DFT results

crystal; space group; case; expt.; theory; remark; result
Y0.1Sc0.9VO4; I41/a; random alloy; -; hybrid DFT (HSE06); -; calculated band gap 4.0 eV
hexagonal Ba3Fe2PtO9; P63mc, hexagonal; -; -; PBEsol+U; -; "elastic constant (C11) 219 GPa; elastic constant (C12) 84.2 GPa; elastic constant (C13) 74.1 GPa; elastic constant (C33) 234 GPa; elastic constant (C44) 41.1 GPa"
cubic lithium zinc nitride; F-43m, cubic; -; -; r²SCAN shifted to the HSE06 gap; -; "direct absorption at 589 nm 4.9 per μm; efficiency of an ideal solar cell 0.5 μm thick by direct absorption 24.3 %"
tetragonal AgMg2AlS4(001) slab; I-42m, tetragonal; outermost layer a half layer of Mg, subsurface 2 S; -; DFT (r2SCAN); -; "filled surface states above valence top 0.64 eV; tensile surface stress averaged over directions -1.2 N/m"
tetragonal Co2Pt2CuAl; P4mm, tetragonal; -; -; DFT (r2SCAN); -; lowest optical phonon at the zone centre (negative if imaginary) 70.55 cm⁻¹
orthorhombic Ba2CuSn3; Fmmm, orthorhombic; -; -; DFT (r2SCAN); -; "elastic constant (C44) 23.2 GPa; elastic constant (C55) 32.3 GPa; elastic constant (C66) 24.1 GPa"
tetragonal Y5RhPd4; P4/mmm, tetragonal; -; -; DFT (r2SCAN); -; "interband ε2 (3 eV) 6.0; interband ε2 (5 eV) 9.7"
monoclinic K8Au2O3; C2/m, monoclinic; -; -; r²SCAN+rVV10; -; volume 31 Å³/atom
monoclinic CaAgF6; C2/m, monoclinic; -; -; hybrid DFT (HSE06); -; calculated band gap 2.0 eV
Ta8Nb2Au; C2/m; -; -; DFT (r2SCAN); -; "unscreened plasma energy of free electrons 4.64 eV; least unscreened plasma energy over polarisations 3.72 eV; lowest plasmon 20.99 eV; plasmonic quality −ε1/ε2 at 633 nm 0.42; sunlight absorbed by an opaque piece 34 %; daylight through a 10 nm film 24 %"
tetragonal MgAg4Zn2; I4/mmm, tetragonal; -; -; DFT (r2SCAN); -; "plasma frequency 7.36 eV; rms Fermi velocity 10.7 ×10⁵ m/s; resistivity times mean free path 10.4 ×10⁻¹⁶ Ω m²; lowest plasma frequency 7.29 eV; highest plasma frequency 7.40 eV; resistivity times mean free path along best axis 9.76 ×10⁻¹⁶ Ω m²"
tetragonal AgGa2AsSe2; I-4m2, tetragonal; -; -; r²SCAN+rVV10; -; "mean phonon frequency (Ag) 75 cm-1; mean phonon frequency (Ga) 174 cm-1; mean phonon frequency (As) 192 cm-1; mean phonon frequency (Se) 152 cm-1"
tetragonal MoNiGe2; P4mm, tetragonal; lattice fixed to that of MoNiCu2; -; hybrid DFT (HSE06); doubtful: the average over energy may be far from the value at the Fermi level itself, and can even change the other way; density of states within about 0.2 eV of the Fermi level 0.386 states/eV per atom
monoclinic BaAgB3S6; Cc, monoclinic; -; -; hybrid DFT (HSE06); -; "electronic permittivity 4.33; refractive index 2.08; birefringence 0.401; reflectance below the gap 0.123; electronic polarisability 31.5 Å³ per formula unit"
orthorhombic Ba4FeTa10O30; Imm2, orthorhombic; -; -; r²SCAN+U shifted to the HSE06 gap; -; "refractive index at 589 nm (along a) 2.27; refractive index at 589 nm (along b) 2.21; refractive index at 589 nm (along c) 2.23"
orthorhombic CN; Pnnm, orthorhombic; nickel at the nitrogen position, 1-in-24 replacement; -; DFT (PBEsol); -; "net spin moment of the cell 1 μB; largest spin moment on one atom 0.239 μB"
Pnma BaI2(101) on F-43m CdS(110); -; -; -; r²SCAN+rVV10 with HSE06 band edges; -; "valence offset (film less substrate) -0.29 eV; conduction offset (film less substrate) 1.49 eV"
rhombohedral Ag3Sc3SnSe8; R-3m, rhombohedral; -; -; DFT (r2SCAN); -; "elastic constant (C11) 107 GPa; elastic constant (C12) 39.0 GPa; elastic constant (C13) 39.0 GPa; elastic constant (C33) 76.4 GPa; elastic constant (C44) 10.2 GPa; elastic constant (C14) -1.0 GPa"
V2AlC MAX phase; P63/mmc; -1% biaxial strain in the (11-20) plane; -; DFT (LDA); -; volume 11 Å³/atom
ScAg3As2O8; C2/m; at 2 GPa; -; WC; -; calculated band gap 1.0 eV
orthorhombic BaMg2O3; Immm, orthorhombic; biaxially strained by -0.8% in the (100) plane; -; DFT (r2SCAN); -; "lowest optical phonon at the zone centre (negative if imaginary) 113.2 cm⁻¹; mean lattice thermal conductivity at 300 K 10.59 W/(m K); mean lattice thermal conductivity at 300 K with a single isotope of each element 10.82 W/(m K)"
orthorhombic Na2PdO2; Immm, orthorhombic; palladium on the sodium site, growth conditions giving the lowest defect formation energy; -; r²SCAN with HSE06 band edges; -; "formation energy with Fermi level at valence band top (charge 0) 1.10 eV; formation energy with Fermi level at valence band top (charge -1) 2.87 eV"
orthorhombic SrCaPd2O6; Amm2, orthorhombic; -; -; DFT (PBEsol); -; lowest optical phonon at the zone centre (negative if imaginary) 116.7 cm⁻¹
trigonal TlTa(AsO4)2; P-3m1, trigonal; -; -; r²SCAN shifted to the HSE06 gap; -; "onset of direct absorption at 1 per μm 5.00 eV; calculated onset above band gap 0.42 eV; onset of direct absorption at 10 per μm 5.49 eV; direct absorption at 589 nm 0.00 per μm; efficiency of an ideal solar cell 0.5 μm thick by direct absorption 0.0 %"
tetragonal Ga2At3; I41/amd, tetragonal; biaxially strained by +0.75% in the (110) plane; -; SCAN+rVV10; doubtful; density of states within about 0.2 eV of the Fermi level 0.121 states/eV per atom
monoclinic BiInS3; P21/m, monoclinic; hole-type charge carriers; -; r²SCAN + spin-orbit coupling; The undoped crystal's own electrons and holes change the coefficient by 10 μV/K or more up to 10¹⁸ per cm³ at 900 K, and the second set's often at heavier doping and lower temperature too. Those values hang on the gap, and on giving electrons and holes the same relaxation time. r2SCAN usually makes a gap too narrow. HSE06 gives these bands a gap of 1.39 eV; "highest power factor over relaxation time (300 K) 23 ×10¹⁰ W/(m K² s); highest power factor over relaxation time (600 K) 43 ×10¹⁰ W/(m K² s); highest power factor over relaxation time (900 K) 58 ×10¹⁰ W/(m K² s)"
Ba2VS4; P21/m; (10-1) surface, ending in Ba over S, from the bulk band edges; -; hybrid DFT (HSE06); -; surface electron affinity 2.4 eV
cubic potassium manganese fluoride; -; -; volume = 14.66 Å³/atom (190 K, diffraction); HSEsol; -; volume 14 Å³/atom
tetragonal Sc2GeSi2; P4/mbm, tetragonal; -; -; MACE-MPA-0 (machine-learned potential); -; volume 18 Å³/atom
ZrRuRhZn; Pmmm; -; -; hybrid DFT (HSE06); -; lowest optical phonon at the zone centre (negative if imaginary) 130.6 cm⁻¹
cubic HfN(100)/cubic La2O3(110) interface; -; -; -; r²SCAN+rVV10; -; "shortest distance across 1.99 Å; interface dipole 1.55 eV"
tetragonal BaLa2PtO5; P4/mbm, tetragonal; -; -; hybrid DFT (HSE06); -; calculated band gap 3.7 eV